{"formula": "H8CdC4N6S4", "sg": "P-1", "case": "neutral S-on-C antisite (2-fold site), 46-atom cell", "xc": "SCAN+rVV10", "calculated largest spacing between adjacent energy levels near the Fermi level [eV]": 2.126, "calculated HOMO-LUMO energy gap ΔEHL [eV]": 2.126}
{"formula": "Al7P3As4", "sg": "Cm", "xc": "DD-r2SCANH", "calculated largest spacing between adjacent energy levels near the Fermi level [eV]": 2.276, "calculated HOMO-LUMO energy gap ΔEHL [eV]": 2.276}
{"formula": "tetragonal In3Ga2P4As", "sg": "I-4m2, tetragonal", "case": "indium-site zinc (next to 2 As and 2 P), 1 out of 9", "xc": "DFT-r2SCAN", "calculated largest spacing between adjacent energy levels near the Fermi level [eV]": 1.071, "calculated HOMO-LUMO energy gap ΔEHL [eV]": 0.000}
{"formula": "TlGaF6", "sg": "R-3", "case": "Zn substituting for Ga, 1 in 4", "xc": "DFT-HSE06", "remark": "doubtful: the run may have ended in a false, metastable or unconverged electronic or spin state", "calculated largest spacing between adjacent energy levels near the Fermi level [eV]": 3.800, "calculated HOMO-LUMO energy gap ΔEHL [eV]": 0.000, "maximum spin magnetic moment on a single atom [μ_B]": 0.215}
{"formula": "orthorhombic MgVO3", "sg": "Cmcm, orthorhombic", "xc": "DFT (LDA)", "calculated largest spacing between adjacent energy levels near the Fermi level [eV]": 2.388, "calculated HOMO-LUMO energy gap ΔEHL [eV]": 0.698}
{"formula": "MgIn2Se4", "sg": "I-4", "xc": "GW (G0W0 from r2SCAN)", "calculated largest spacing between adjacent energy levels near the Fermi level [eV]": 2.498, "calculated HOMO-LUMO energy gap ΔEHL [eV]": 2.498}
{"formula": "trigonal Ba3Ga3Si2NbO14", "sg": "P321, trigonal", "xc": "DFT-HSE06", "calculated largest spacing between adjacent energy levels near the Fermi level [eV]": 5.252, "calculated HOMO-LUMO energy gap ΔEHL [eV]": 5.252}
{"formula": "orthorhombic perovskite BTO", "xc": "HISS", "calculated largest spacing between adjacent energy levels near the Fermi level [eV]": 4.295, "calculated HOMO-LUMO energy gap ΔEHL [eV]": 4.295, "experiment": "BaTiO3 (P4mm): band gap = 3.2 eV"}
{"formula": "Sc2Se2Te", "sg": "Immm", "case": "Bi substituting for Te, 1 in 9", "xc": "DFT-r2SCAN", "calculated largest spacing between adjacent energy levels near the Fermi level [eV]": 0.334, "calculated HOMO-LUMO energy gap ΔEHL [eV]": 0.334}
{"formula": "Hg2TeBr3", "sg": "P21/c", "case": "neutral Li interstitial, 24-atom cell", "xc": "r2SCAN+D3(BJ)", "calculated largest spacing between adjacent energy levels near the Fermi level [eV]": 1.217, "calculated HOMO-LUMO energy gap ΔEHL [eV]": 0.645, "experiment": "undoped Hg2TeBr3 (P21/c): band gap = 2.03 eV (optical absorption edge)"}
{"formula": "monoclinic Zn2V3O8", "sg": "C2/m, monoclinic", "case": "neutral vanadium-on-zinc antisite defect, periodic cell with 26 atoms", "xc": "DFT-HSE06", "calculated largest spacing between adjacent energy levels near the Fermi level [eV]": 1.715, "calculated HOMO-LUMO energy gap ΔEHL [eV]": 1.715, "total spin moment per cell [μ_B]": 9, "maximum spin magnetic moment on a single atom [μ_B]": 1.217}
{"formula": "monoclinic BaSrSn2Se4", "sg": "P2/m, monoclinic", "xc": "DD-r2SCANH", "calculated largest spacing between adjacent energy levels near the Fermi level [eV]": 1.787, "calculated HOMO-LUMO energy gap ΔEHL [eV]": 1.787}
{"formula": "monoclinic Ba2LaNbO6", "sg": "C2/m, monoclinic", "case": "niobium-site gallium, 1 out of 4", "xc": "RS-DDH", "calculated largest spacing between adjacent energy levels near the Fermi level [eV]": 3.406, "calculated HOMO-LUMO energy gap ΔEHL [eV]": 0.704, "total spin moment per cell [μ_B]": 2, "maximum spin magnetic moment on a single atom [μ_B]": 0.352}
{"formula": "monoclinic Cu2HgSiS2Te2", "sg": "C2, monoclinic", "case": "copper-site silver, 1 out of 8", "xc": "DFT-HSE06", "calculated largest spacing between adjacent energy levels near the Fermi level [eV]": 1.086, "calculated HOMO-LUMO energy gap ΔEHL [eV]": 1.086}
{"formula": "triclinic HPb2PF10", "sg": "P-1, triclinic", "xc": "DD-RSH-CAM", "calculated largest spacing between adjacent energy levels near the Fermi level [eV]": 9.369, "calculated HOMO-LUMO energy gap ΔEHL [eV]": 9.369}
{"formula": "tetragonal ordered In0.8Ga0.2P", "sg": "I-4, tetragonal", "xc": "DFT (LDA)", "calculated largest spacing between adjacent energy levels near the Fermi level [eV]": 0.520, "calculated HOMO-LUMO energy gap ΔEHL [eV]": 0.520, "experiment": "In0.8Ga0.2P (alloy, F-43m): band gap = 1.54 eV (single crystal, 300 K, direct, absorption)"}